## Cr2NaK3O8 in P-3m1, electrons
HSE06 + spin-orbit coupling results
remark: The electrons are so heavy that they may hop rather than move in bands, which the calculation assumes
highest power factor normalised by the relaxation time at 300 K: 10 ×10¹⁰ W/(m K² s)
highest power factor normalised by the relaxation time at 600 K: 11 ×10¹⁰ W/(m K² s)
highest power factor normalised by the relaxation time at 900 K: 9.5 ×10¹⁰ W/(m K² s)

## La4Au2Zn3Ag3 in Fmm2
HSE03 results
remark: doubtful: the cell and its end members may not have kept one structure
E_mix (ref. La2AuAg3 and La2AuZn3, both Pmm2): -14.39 meV atom⁻¹

## CuLaSrS3 in Pnma
HSE06 results
theoretical lowest direct bandgap: 1.97 eV
lab value: CuLaSrS3 (alloy, Pnma): band gap 1.86 eV (diffuse reflectance)

## IrTa4 in I4/m
r2SCAN results
number of electrons in occupied 5d states per Ta atom: 4.0
centre of gravity of the occupied Ta 5d states with respect to the Fermi energy: -2.36 eV
number of electrons in occupied 5d states per Ir atom: 7.8
centre of gravity of the occupied Ir 5d states with respect to the Fermi energy: -3.76 eV

## Ag2TeS3 in Cc, P_S center, 4a site at (0.28, 0.13, 0.64)
r2SCAN with HSE06 band edges results
number of singly occupied orbitals in the +2 charge state: 1
number of singly occupied orbitals in the +1 charge state: 0.00
number of singly occupied orbitals in the -1 charge state: 0.00

## chiolite (Al3Na5F14)
r2SCAN results
percentage change in lattice constant a for a volume change of 1%: 0.34
relative change in cell parameter c (%) for a relative volume change of 1%: 0.32

## CaSrSi in Pnma, neutral V_Ca center, Ca-rich chemical potentials
r2SCAN results
formation energy before relaxation: 3.16 eV

## InHgNaCl6 in P-31c
r2SCAN+rVV10 results
average Bader volume of Na: 9.4 Å^3
average Bader volume of Hg: 19.6 Å^3
average Bader volume of In: 13.5 Å^3
average Bader volume of Cl: 30.8 Å^3